Simulation summary

Na2C2O4N8·3H2O (C2)
functional: DFT-r2SCAN
elastic shear modulus: 9.4 GPa
Young's modulus of elasticity: 25.0 GPa
Poisson ratio: 0.33
theoretical density: 1.93 g/cm^3
incompressibility K: 21.8 GPa
elastic anisotropy index Aᵁ: 3.4

delafossite SmCuO2
functional: DFT-r2SCAN
elastic shear modulus: 31.3 GPa
Young's modulus of elasticity: 86.6 GPa
Poisson ratio: 0.38
theoretical density: 6.20 g/cm^3
incompressibility K: 120 GPa
elastic anisotropy index Aᵁ: 4.1

LaNiIr2Al4 (R-3m)
functional: DFT-r2SCAN
elastic shear modulus: 64.4 GPa
Young's modulus of elasticity: 164 GPa
Poisson ratio: 0.27
theoretical density: 8.39 g/cm^3
incompressibility K: 116 GPa
elastic anisotropy index Aᵁ: 0.93

CaRh3Sn2 (P6mm)
functional: DFT-r2SCAN
elastic shear modulus: 61.9 GPa
Young's modulus of elasticity: 158 GPa
Poisson ratio: 0.28
theoretical density: 8.14 g/cm^3
incompressibility K: 116 GPa
elastic anisotropy index Aᵁ: 0.10

Sc2RuCd (Pm-3m)
functional: r²SCAN+rVV10
elastic shear modulus: 45.9 GPa
Young's modulus of elasticity: 121 GPa

Pt2Au3GeTe12 (P2/m)
functional: r²SCAN+rVV10
elastic shear modulus: 26 GPa
Young's modulus of elasticity: 64 GPa

ScSi2 (C2/m)
functional: DFT-r2SCAN
elastic shear modulus: 58.2 GPa
Young's modulus of elasticity: 145 GPa
Poisson ratio: 0.25
theoretical density: 3.21 g/cm^3
incompressibility K: 92.4 GPa
elastic anisotropy index Aᵁ: 0.70

Fe6Co (I4/mmm)
functional: DFT-r2SCAN
elastic shear modulus: 77.6 GPa
Young's modulus of elasticity: 204 GPa
Poisson ratio: 0.31
theoretical density: 8.06 g/cm^3
elastic anisotropy index Aᵁ: 1.1

MnCoAl5 (Cmcm)
functional: DFT-r2SCAN
elastic shear modulus: 79 GPa
Young's modulus of elasticity: 193 GPa

Zn3Al2Si7Se4 (P-4m2)
functional: DFT-r2SCAN
elastic shear modulus: 43 GPa
Young's modulus of elasticity: 108 GPa

CaMgAl (Imma)
functional: DFT-r2SCAN
elastic shear modulus: 32.5 GPa
Young's modulus of elasticity: 78.1 GPa
Poisson ratio: 0.20
theoretical density: 2.08 g/cm^3
incompressibility K: 43.4 GPa
elastic anisotropy index Aᵁ: 0.15

ThTe (Pm-3m)
functional: r²SCAN+rVV10
elastic shear modulus: 57.4 GPa
Young's modulus of elasticity: 142 GPa
Poisson ratio: 0.24
theoretical density: 10.5 g/cm^3
incompressibility K: 90.7 GPa
elastic anisotropy index Aᵁ: 0.02
lab value: density = 10.63 g/cm³ (CsCl type, X-ray density), bulk modulus = 102 GPa (high-pressure X-ray diffraction)

HfPdAg (I4mm)
functional: DFT-r2SCAN
elastic shear modulus: 58.5 GPa
Young's modulus of elasticity: 156 GPa
Poisson ratio: 0.33
theoretical density: 12.4 g/cm^3
incompressibility K: 153 GPa
elastic anisotropy index Aᵁ: 1.7

SrCa7Mn6Ti2O23 (P1)
functional: r²SCAN+U
elastic shear modulus: 84.7 GPa
Young's modulus of elasticity: 218 GPa
Poisson ratio: 0.29
theoretical density: 4.45 g/cm^3
incompressibility K: 169 GPa
elastic anisotropy index Aᵁ: 0.15

Rb2TeO3 (P-3)
functional: DFT-r2SCAN
elastic shear modulus: 11 GPa
Young's modulus of elasticity: 29 GPa

TiV3O8 (Cc)
functional: r²SCAN+U
elastic shear modulus: 61.5 GPa
Young's modulus of elasticity: 165 GPa
Poisson ratio: 0.34
theoretical density: 3.92 g/cm^3
incompressibility K: 168 GPa
elastic anisotropy index Aᵁ: 0.19

Rb2In2TeS3 (Fmm2)
functional: r²SCAN+rVV10
elastic shear modulus: 15 GPa
Young's modulus of elasticity: 37 GPa

Er5(BO3)2F9 (C2/c)
functional: DFT-r2SCAN
elastic shear modulus: 63.3 GPa
Young's modulus of elasticity: 165 GPa
Poisson ratio: 0.30
theoretical density: 7.69 g/cm^3
incompressibility K: 133 GPa
elastic anisotropy index Aᵁ: 0.53

Na3Ce2(CO3)4F (P63/mmc)
functional: r²SCAN+U
elastic shear modulus: 28.8 GPa
Young's modulus of elasticity: 77.7 GPa
Poisson ratio: 0.35
theoretical density: 4.00 g/cm^3
incompressibility K: 82.8 GPa
elastic anisotropy index Aᵁ: 2.5

AgHg2InS4 (Cm)
functional: r²SCAN+rVV10
elastic shear modulus: 13.0 GPa
Young's modulus of elasticity: 36.1 GPa
Poisson ratio: 0.39
theoretical density: 6.27 g/cm^3
incompressibility K: 55.4 GPa
elastic anisotropy index Aᵁ: 0.32

BaAu2SnS4 (I222)
functional: r²SCAN+rVV10
elastic shear modulus: 11.8 GPa
Young's modulus of elasticity: 31.8 GPa
Poisson ratio: 0.35
theoretical density: 6.23 g/cm^3
incompressibility K: 34.1 GPa
elastic anisotropy index Aᵁ: 1.4
lab value: BaAu2SnS4 (orthorhombic, C2221): density = 6.34 g/cm³ (calculated from lattice parameters)

MgGa2WO4Se2 (P3m1)
functional: r²SCAN+rVV10
elastic shear modulus: 38 GPa
Young's modulus of elasticity: 97 GPa

LiIrF6 (R-3)
functional: DFT-r2SCAN
elastic shear modulus: 17.2 GPa
Young's modulus of elasticity: 40.6 GPa
Poisson ratio: 0.18
theoretical density: 5.29 g/cm^3
incompressibility K: 19.5 GPa
elastic anisotropy index Aᵁ: 0.98

FeCo6Pt (C2/m)
functional: DFT-r2SCAN
elastic shear modulus: 75.8 GPa
Young's modulus of elasticity: 202 GPa
Poisson ratio: 0.33
theoretical density: 10.8 g/cm^3
incompressibility K: 203 GPa
elastic anisotropy index Aᵁ: 2.1